The first ionization energy of beryllium is 9.32 eV.

Tables give the first ionization energy of neodymium as 5.53 eV.

The first ionization energy of gallium is 6.00 eV.

For Lr, the first ionization energy is 4.96 eV.

Antimony's first ionization energy is 8.61 eV.

The measured first ionization energy of terbium is 5.86 eV.

The element vanadium has a first ionization energy of 6.75 eV.

The first ionization energy of the xenon atom is 12.13 eV.

The first ionization energy of indium is 5.79 eV.

Tables give the first ionization energy of cesium as 3.89 eV.